r²SCAN + spin-orbit coupling run on Ca2RuH6 (Fm-3m), electrons finished: S (600 K, doping 1e+18 cm⁻³) = -634 μV/K, S (600 K, doping 1e+19 cm⁻³) = -436 μV/K, S (600 K, doping 1e+20 cm⁻³) = -243 μV/K, S (600 K, doping 1e+21 cm⁻³) = -87 μV/K
HSE06 run on 3R-MoSe2 finished: calculated bandgap energy = 1.4 eV; vs expt.: MoSe2 (3-layer polytype, R3m): optical gap 1.51 eV (nanostructure, 2 layers, photoluminescence)
a hydrogen-like model (on r²SCAN's band mass) run on Cd2OTe (#122), native cadmium interstitial (remark: a hydrogen-like estimate) finished: donor transition level below the conduction band minimum = 0.01 eV, ionization energy of the deepest defect level, measured from the nearer band edge = 0.02 eV
HSE06 run on WTl3O3F3 (#146) finished: calculated lowest direct bandgap = 4.76 eV, calculated energy gap including spin-orbit interaction = 4.01 eV, calculated minimum direct band gap with spin-orbit coupling = 4.41 eV
r²SCAN with HSE06 band edges run on ZnCu2SiSe2S2 (#5), sulfur antisite on the selenium site, optimal growth conditions for forming the defect finished: defect formation energy with EF halfway between the VBM and CBM = 0.03 eV
r2SCAN run on WCa2O5 (#5) finished: elastic modulus c11 = 127 GPa, elastic modulus c12 = 59.5 GPa, elastic modulus c13 = 59.6 GPa, elastic modulus c22 = 99.7 GPa, elastic modulus c23 = 71.7 GPa, elastic modulus c33 = 189 GPa
r2SCAN run on BiTi8O7 (Cmmm) finished: formation energy per atom = -2.5 eV atom⁻¹
r2SCAN run on SnNb (#198) finished: 4d-projected local density of states at the Fermi level per eV per niobium atom = 0.66, 5s-projected local density of states at the Fermi level per eV per tin atom = 0.011, 5p-projected local density of states at the Fermi level per eV per tin atom = 0.12
r2SCAN run on Ag2PdLa3 (#65) finished: wavelength of the reflectance dip = 620 nm, dip reflectance = 43 %
HSE06 run on Pd4Mo (#87), (001) biaxial strain, ε = +1% finished: lowest zone-center optical phonon frequency (negative if imaginary) = 138.0 cm⁻¹
r²SCAN+rVV10 run on amorphous Al45B39Si16 oxynitride with 46% N (remark: a learned potential made the glass) finished: high-frequency dielectric constant = 3.19, zero-frequency dielectric constant = 7.36
r2SCAN run on ZnFe2 (#164) finished: saturation magnetisation μ_0M_s = 1.53 T, P(EF) = -30 %